Computed values

* CsICl2 (space group R-3m): r²SCAN+rVV10 shifted to the HSE06 gap theoretical onset above band gap 0.35 eV, onset of direct absorption at 10 per μm 5.11 eV, direct absorption at 589 nm 0.00 per μm, efficiency of an ideal solar cell 0.5 μm thick by direct absorption 0.1 %
* L12 CoPt3: r²SCAN+D4 spin moment of Co 2.29 μB, spin moment of Pt 0.30 μB [measured: ordered moment 1.64 μB (for Co, polarized neutron diffraction), ordered moment 0.26 μB (for Pt, polarized neutron diffraction)]
* Y3PtSi3 (space group C2/m): r²SCAN permittivity at 633 nm (ε1) 6.6, permittivity at 633 nm (ε2) 14
* La2MgGeO6 (space group R-3), Ge vacancy: r²SCAN with HSE06 band edges (remark: further charges may be stable) unpaired electrons (charge -4) 0.00
* C20H20O6 (space group P-1): r²SCAN+rVV10 mean Bader charge (C) 0.25 e, mean Bader charge (H) 0.12 e, mean Bader charge (O) -1.22 e
* Si15Sb15Se70 glass: r²SCAN+rVV10 (remark: a learned potential made the glass) harmonic heat capacity (100 K) 0.213 J/(g K), harmonic heat capacity (150 K) 0.254 J/(g K), harmonic heat capacity (200 K) 0.276 J/(g K), harmonic heat capacity (250 K) 0.289 J/(g K), harmonic heat capacity (300 K) 0.298 J/(g K), harmonic heat capacity (400 K) 0.307 J/(g K)
* Y2Fe3Ru (space group P63/mmc): r²SCAN + SOC orbital moments (spins along c, Y) -0.003 μB, orbital moments (spins along a, Y) -0.004 μB, orbital moments (spins along a, Ru) 0.015 μB
* PdCrTeO6 (space group P42nm): r²SCAN density 6.45 g/cm³
* Bi3In4S10 (space group P-1), oxygen atom occupying a sulfur lattice site, site 2i at 0.38 0.38 0.48: r²SCAN with HSE06 band edges (remark: further charges may be stable) unpaired electrons (charge +1) 1, unpaired electrons (charge 0) 0.00, unpaired electrons (charge -2) 0.00
* Y3PdAg2In3 (space group P-62m): r²SCAN states at the Fermi level per eV per atom of its element (Y 4d) 0.74, states at the Fermi level per eV per atom of its element (Pd 4d) 0.14, states at the Fermi level per eV per atom of its element (Ag 4d) 0.048, states at the Fermi level per eV per atom of its element (In 5s) 0.028, states at the Fermi level per eV per atom of its element (In 5p) 0.40
* Pb3Zr2TiO9 (space group Cm), holes: HSE06 + SOC Seebeck coefficient at 300 K (doping 1e+18 per cm³) 515 μV/K, Seebeck coefficient at 300 K (doping 1e+19 per cm³) 318 μV/K, Seebeck coefficient at 300 K (doping 1e+20 per cm³) 134 μV/K, Seebeck coefficient at 300 K (doping 1e+21 per cm³) 40 μV/K
* Y2Si3 (space group Imm2): GGA-PBEsol density of states within about 0.2 eV of the Fermi level 0.341 states/eV per atom, shear modulus (Hill average) 39.79 GPa, Young's modulus (Hill average) 103.1 GPa, Drude plasma energy (mean over directions) 2.602 eV, resistivity times mean free path, ρλ (mean over directions) 32.65 10⁻¹⁶ Ω m², Poisson's ratio (Hill average) 0.295
* TaTi2Se6 (space group C2/m), on the lattice of TaSn2Se6: r²SCAN magnetic moment 0.1 μB/atom
* BaYAuS3 (space group Cmcm): r²SCAN elastic constant (C11) 116 GPa, elastic constant (C12) 41.2 GPa, elastic constant (C13) 19.2 GPa, elastic constant (C22) 89.5 GPa, elastic constant (C23) 29.5 GPa, elastic constant (C33) 109 GPa
* P4ON6 (space group Pnnm), oxygen-on-nitrogen antisite, site 8h at 0.18 0.88 0.3: HSE transition level above valence band (+1/-1) 3.43 eV, transition level below conduction band (+1/-1) 2.59 eV
* P42/mnm V8N(110) on Fm-3m TiN(100), fit 2: r²SCAN+rVV10 work of separation 3.96 J/m², shortest distance across 1.95 Å, contact potential 0.975 eV
* Li2SrGeS4 (space group I-42m), vacancy on the germanium sublattice: r²SCAN with HSE06 band edges (remark: further charges may be stable) emission width at 300 K (electron capture at charge +2) 0.52 eV
* HfCuSi2 (space group P4/nmm): r²SCAN field gradient Vzz (Hf) -0.17 ×10²¹ V/m², field gradient's asymmetry (Hf) 0.00, quadrupole coupling size (Hf) 13.9 MHz, highest NQR line (Hf) 2.98 MHz, field gradient Vzz (Cu) 0.92 ×10²¹ V/m², field gradient's asymmetry (Cu) 0.00
* SrHf4Se8 (space group R-3m): r²SCAN+rVV10 resistivity times mean free path along worst axis 245 ×10⁻¹⁶ Ω m²
* KCa2Fe4As4F2 (space group I4/mmm), neutral F vacancy, F-rich: r²SCAN (remark: Another defect let the crystal relax to a form that is 2 meV per atom lower, so the crystal may be unstable, though in a metal so small a gain may come from the sampling of k-points) formation energy 5.9 eV
* Zr4VMo5Ir2 (space group Amm2): MACE-MPA-0 (machine-learned potential) volume 18 Å³/atom
* CePt5 (space group P6/mmm): r²SCAN reflectance (450 nm) 61 %, reflectance (550 nm) 66 %, reflectance (633 nm) 65 %, reflectance (650 nm) 65 %
* V2Pd2Pt (space group Cmmm): r²SCAN resistivity times mean free path along worst axis 20.1 ×10⁻¹⁶ Ω m²
* Ti3VRh4 (space group I4/mmm): r²SCAN (remark: doubtful) bulk modulus 205 GPa
* MnGa2O4 (space group I-4): r²SCAN+U energy above hull 113 meV/atom, density 4.52 g/cm³
* half-Heusler TiNiSn: BEEF-vdW lattice constant a 5.974 Å [measured: a = 5.941 Å (quoted from Jeitschko)]
* Fe3Ni (space group R-3m), (10-11) surface, terminated by a half-occupied layer of FeNi, with 2 Fe beneath: r²SCAN moment within spheres of topmost atoms (Fe) 3.06 μB, moment within spheres of topmost atoms (Ni) 0.85 μB
* Pd2TiIn (space group Fm-3m): vdW-DF3-opt2 magnetic moment 0.0 μB/atom
* film of amorphous La0.9Al0.1O1.5 on GaN: dielectric-dependent PBE0 (remark: a learned potential made the glass) theoretical insulator gap 5.279 eV
* TiZn2Si (space group P4/mmm): GGA-PBEsol lowest optical phonon at the zone centre (negative if imaginary) 156.7 cm⁻¹, resistivity from phonons at 300 K (in the basal plane) 6.904 μΩ cm, resistivity from phonons at 300 K (along c) 11.32 μΩ cm, electron-phonon coupling constant λ 0.167, electrons' mean free path at 300 K 18.23 nm
* Y6As3PSe2 (space group C2/m): r²SCAN resistivity times mean free path along worst axis 24.5 ×10⁻¹⁶ Ω m²
* C13H6CrO5 (space group P-1): HSE theoretical least direct gap 2.01 eV, theoretical band gap with spin-orbit coupling 1.97 eV